Within EAM (force field), Ti2WPt in Fm-3m is found to have a volume per atom of 16.8 Å^3/atom.

the zirconium telluride ZrTe5 in Cmcm ([001] axis strained uniaxially by +1.5%) was studied in SCAN+rVV10, where its volume per atom equals 33.9 Å^3/atom.

the lithium cobalt iridium silicide LiCoIrSi in F-43m (superlattice period 1 + 1) was studied in r²SCAN, where its volume per atom equals 11.0 Å^3/atom.

Within PBEsol, the manganese selenide MnSe2 in Cmmm is found to have a volume per atom of 19.0 Å^3/atom. As measured, MnSe2 (Pa-3) has a volume of 22.02 Å³/atom (diffraction).

Within HSE06+D3, C2HgN2Se2 in P21/c is found to have a volume per atom of 22.6 Å^3/atom.

the magnesium cobalt vanadium oxide MgCo2V2O8 in C2/m was studied in r²SCAN+U, where its volume per atom equals 11.0 Å^3/atom.

the beryllium zinc telluride BeZnTe2 in Pmn21 ([001] axis strained uniaxially by -2.4%) was studied in vdW-DF2, where its volume per atom equals 27.7 Å^3/atom.

Within HSE12s, the Ni-Sn compound NiSn in P213 is found to have a volume per atom of 15.8 Å^3/atom. Experimentally, NiSn (P63/mmc) has a volume of 18.18 Å³/atom (diffraction).

Ni4Cu5Al3 in P3m1 was studied in r²SCAN, where its volume per atom equals 11.5 Å^3/atom.

Within HSE06, the beryllium tungsten nitride Be3WN4 in P-43m is found to have a volume per atom of 8.9 Å^3/atom.

the Mo-Ru-Rh-Ir compound MoRuRhIr in Pmmm was studied in r²SCAN, where its volume per atom equals 14.1 Å^3/atom.

Within MACE-MPA-0 (machine-learned potential), the Ti-Pt-Pd compound TiPt6Pd in P4/mmm is found to have a volume per atom of 15.5 Å^3/atom.

Hg3Zn2S2Te3 in Imm2 was studied in PBEsol, where its volume per atom equals 27.9 Å^3/atom.

Within SevenNet-0 (machine-learned potential), the indium niobium oxide InNbO4 in P2/c is found to have a volume per atom of 12.6 Å^3/atom. In the lab, it shows a volume of 11.96 Å³/atom (diffraction).

Within Stillinger-Weber (force field), Cd4SeTeS2 in Amm2 (-1.6% biaxial strain in the (100) plane) is found to have a volume per atom of 27.1 Å^3/atom.

Within PBEsol, Ti4SnC2Se in P-6m2 is found to have a volume per atom of 13.8 Å^3/atom.

KLiPuBr6 in P-31c was studied in r²SCAN+rVV10, where its volume per atom equals 33.4 Å^3/atom.

the Zr-Ni-Ga compound Zr4NiGa in I422 was studied in vdW-DF3-opt2, where its volume per atom equals 18.9 Å^3/atom.

Within PET-OMAD-S (machine-learned potential), scheelite-type ZrGeO4 is found to have a volume per atom of 10.4 Å^3/atom. Measurements on it find a volume of 10.41 Å³/atom (diffraction).

Within r²SCAN, Zn2GeSiAs4 in I-4 is found to have a volume per atom of 22.0 Å^3/atom.

α-VIr in Cmmm was studied in PBEsol, where its volume per atom equals 13.4 Å^3/atom. In experiments on it, the volume is 13.67 Å³/atom (diffraction).

Within PET-OMat-S+D3(BJ) (machine-learned potential), CsKLaBiTe4 in P2/m is found to have a volume per atom of 39.6 Å^3/atom.

the calcium phosphide Ca5P3 in P63/mcm was studied in r²SCAN+rVV10, where its volume per atom equals 24.4 Å^3/atom.

Within r²SCAN, Mn3VN4 in Pm-3m is found to have a volume per atom of 9.1 Å^3/atom.

Within LDA, the strontium aluminum hafnium oxide SrAl2HfO6 in R32 is found to have a volume per atom of 9.9 Å^3/atom.

Within r²SCAN, Rb4LaSb3O8 in P3m1 (no spin) is found to have a volume per atom of 21.3 Å^3/atom.

the yttrium chromium silicide YCr2Si2 in I4/mmm ((001) plane strained biaxially by +1%) was studied in TM, where its volume per atom equals 16.2 Å^3/atom.

Within r²SCAN, the barium lanthanum silver sulfide BaLaAgS3 in Cmcm ([001] axis strained uniaxially by -1.5%) is found to have a volume per atom of 26.2 Å^3/atom.

Within r²SCAN, the potassium lead titanium oxide K2Pb2Ti2O7 in P-3 is found to have a volume per atom of 18.8 Å^3/atom.

the Nb-Cu compound NbCu2 in Immm was studied in HSE06, where its volume per atom equals 13.8 Å^3/atom.

Within r²SCAN, the scandium cobalt nickel boride ScCo2NiB in P4/mmm is found to have a volume per atom of 11.6 Å^3/atom.

Within r²SCAN, Ni9O10 in P-1 is found to have a volume per atom of 9.3 Å^3/atom.